orthorhombic GeSe, 2D sheet, 3-layer-thick film; DFT-LDA (remark: doubtful); cleaving energy 0.4 J/m^2
HfMoI7 in Cm; r²SCAN+rVV10; crystal density 5.65 g/cc; energy relative to competing phases 1 meV atom⁻¹; cohesive energy E_c 3.27 eV per atom
Ge2 O6 V1 in P4_2/mnm; r²SCAN+U; largest altermagnetic splitting between spin-up and spin-down bands 0.20 eV; mean altermagnetic band splitting 0.026 eV; energy of the lowest non-altermagnetic order relative to the lowest altermagnetic order 3.6 meV per magnetic atom
Tl4InO2Br3 in P-4m2; r²SCAN+rVV10; crystal density 7.89 g/cc; energy relative to competing phases 127 meV atom⁻¹; cohesive energy E_c 3.25 eV per atom
Mn2 O7 V2 in C2/m; r2SCAN meta-GGA; maximum magnetic moment on an individual atom 3.81 μB; magnetization 0.00 T; energetic preference for ferromagnetism over the lowest-lying alternative ordering -41 meV per magnetic atom [observed: Mn2 O7 V2 (alpha, triclinic, P-1): ordered moment 5.19 μB (single crystal, for Mn, 4 K, single-crystal neutron diffraction refinement)]
Ga1 Ge1 Ir2 in P2_1/m; a learned potential, harmonic, on a structure that the potential relaxed and DFT didn't; minimum optical mode frequency at Γ from a machine-learning force field (MLFF, imaginary modes negative) 71 1/cm; highest Γ-point phonon frequency without LO-TO splitting (machine-learning potential) 280 1/cm; lowest phonon frequency at cell-doubling wavevectors from a machine-learning potential (negative if imaginary) 43 1/cm; frequency of the most unstable phonon mode with a machine-learned interatomic potential (negative, or 0 if all modes are stable) 0 1/cm; MLIP maximum phonon frequency 281 1/cm; first moment of the normalised phonon DOS from a machine-learned potential 169 1/cm
C6 I3 N3 O6 in C2/c; r²SCAN+D4; crystal density 2.88 g/cc; energy relative to competing phases 821 meV atom⁻¹
TlInSe2 in P63/mmc; r²SCAN+rVV10; energy relative to competing phases 23 meV atom⁻¹